Computed values

orthorhombic indium aluminum nitride (In2AlN3) in Cmc21, No. 36, Fe_In defect by r2SCAN with HSE06 band edges → unpaired electrons (charge +3) 2, unpaired electrons (charge +2) 3, unpaired electrons (charge +1) 4, unpaired electrons (charge 0) 5
trigonal magnesium lutetium carbide (MgLu2C2) in P-3m1, No. 164 by PET-OMat-S (machine-learned potential) → lowest optical phonon at the zone centre (negative if imaginary) 135.0 cm⁻¹
Cu2CoSeO6 in P-1 by r2SCAN+U → electron density of states mass 5.0 m_e, effective density of conduction states at 300 K 2.8e+20 per cm³, distance to the next conduction band of its spin 0.03 eV, hole mass 9.5 m_e, hole density of states mass 9.6 m_e, effective density of valence states at 300 K 7.5e+20 per cm³
cubic ZrIr3(100)/orthorhombic Pt3Ge2(001) interface by r2SCAN+rVV10 → work of separation 3.89 J/m², shortest distance across 2.35 Å, contact potential -0.144 eV
tetragonal strontium gold sulfide (SrAu2S2) in I41/amd, No. 141, V_S defect by HSE (remark: further charges may be stable) → transition level above valence band (+2/0) 0.21 eV, transition level below conduction band (+2/0) 2.22 eV, transition level above valence band (0/-2) 2.19 eV, transition level below conduction band (0/-2) 0.24 eV
Cs2Ni3S4 in Fmmm by r²SCAN → distance to the next valence band 0.03 eV
BBi in Cmme by r2SCAN+rVV10 → density 9.39 g/cm³, energy above competing phases 309 meV/atom, cohesive energy 4.12 eV/atom, states at Fermi level 0.30 per eV per atom
rhombohedral copper cobalt titanium sulfide (Cu2CoTi3S8) in R-3m, No. 166 by r²SCAN → log moment slope with log volume 3.38, hydrostatic bulk modulus 99.8 GPa
VFe4Co in P4/mmm by r²SCAN → interband ε2 (0.5 eV) 70, interband ε2 (0.75 eV) 60, interband ε2 (1 eV) 39, interband ε2 (1.25 eV) 28, interband ε2 (1.5 eV) 24, interband ε2 (2 eV) 23
hexagonal MnSb(10-11)/hexagonal SrIn2P2(0001) interface, coincidence cell 2 by r2SCAN+rVV10 → shortest distance across 2.55 Å, interface dipole -0.799 eV
CsMgAsS3 in P21/m by r2SCAN+rVV10 → mean Bader charge (Cs) 0.82 e, mean Bader charge (Mg) 1.66 e, mean Bader charge (As) 0.90 e, mean Bader charge (S) -1.13 e
orthorhombic Mg3 O6 Te1 in Pna21, No. 33 by a hybrid's calculation of manganese's light (HSE06 ΔSCF on r2SCAN+U's structure, scaled to measurement) → energy of Mn²⁺'s emission 1.53 eV
cubic gallium aluminum nitride (GaAl3N4) in P-43m, No. 215, Nd_Ga defect by r2SCAN with HSE06 band edges → zero phonon line (electron capture at charge +1) 3.78 eV, relaxation energy (electron capture at charge +1) 0.67 eV, mean phonon energy (electron capture at charge +1) 70 meV, lower bound on the Huang Rhys factor (electron capture at charge +1) 9.6, classical barrier to nonradiative capture (electron capture at charge +1) 3.62 eV, emission peak if radiative (electron capture at charge +1) 3.11 eV
monoclinic calcium magnesium manganese selenide (Ca2MgMnSe4) in P2/m, No. 10, at 300 K by r²SCAN → median free path (heat carriers) 13 nm, median speed (heat carriers) 2.4 km/s, median lifetime (heat carriers) 5.2 ps
cubic cesium lithium plutonium fluoride (Cs2LiPuF6) in Fm-3m, No. 225 by r²SCAN → energy above hull 54 meV/atom, cohesive energy 4.58 eV/atom, density 5.90 g/cm³, formation energy with spin-orbit coupling -3.416 eV/atom
non-crystalline Si-Ca-Al-O-N (cation ratio Si:Ca:Al = 58:37:5, N/(N+O) = 0.44) by r2SCAN+rVV10 (remark: a learned potential made the glass; this method failed its lab check; its conductivities tend to be low) → Allen-Feldman thermal conductivity (600 K) 1.08 W/(m K)
rhombohedral La1 Rb1 S1 Se1 in R3m, No. 160 by r2SCAN+rVV10 → rms displacement along one axis at 0 K (Rb) 0.052 Å, rms displacement along one axis at 0 K (La) 0.037 Å, rms displacement along one axis at 0 K (Se) 0.045 Å, rms displacement along one axis at 0 K (S) 0.055 Å
rocksalt MgO, holes by PBEsol on HSE06 bands with spin–orbit coupling → highest phonon energy 90 meV
Fr2AgCl4 in P4/mmm by HSE → calculated band gap 1.71 eV
amorphous La2Hf2O7, F on O's site, mean over sites by r²SCAN (remark: the same calculation in HSE06 failed its lab check; a learned potential made the glass) → transition level above valence band (+1/0) 3.78 eV, transition level above valence band (0/-1) 3.86 eV, transition level above valence band (+1/-1) 3.82 eV
orthorhombic Sr3MgCu3 intermetallic in Cmcm, No. 63 by r²SCAN → nearest neighbours (Cu–Cu) 2.55 Å, nearest neighbours (Mg–Cu) 2.83 Å, nearest neighbours (Sr–Cu) 3.07 Å
orthorhombic hafnium zirconium aluminum nitride (Hf2ZrAlN) in Cmcm, No. 63 by r²SCAN → nearest neighbours (Hf–N) 2.24 Å, nearest neighbours (Zr–N) 2.29 Å, nearest neighbours (Zr–Al) 2.86 Å
cubic Se1 Te3 Zn4 in P-43m, No. 215 by r²SCAN → band gap's slope at 300 K (by vibrations at a fixed lattice) -0.30 meV/K, band gap's zero point shift (by vibrations at a fixed lattice) -43 meV, band gap's shift at 300 K (by vibrations at a fixed lattice) -112 meV
La2CoN in Immm by r2SCAN+rVV10 → bulk modulus 55 GPa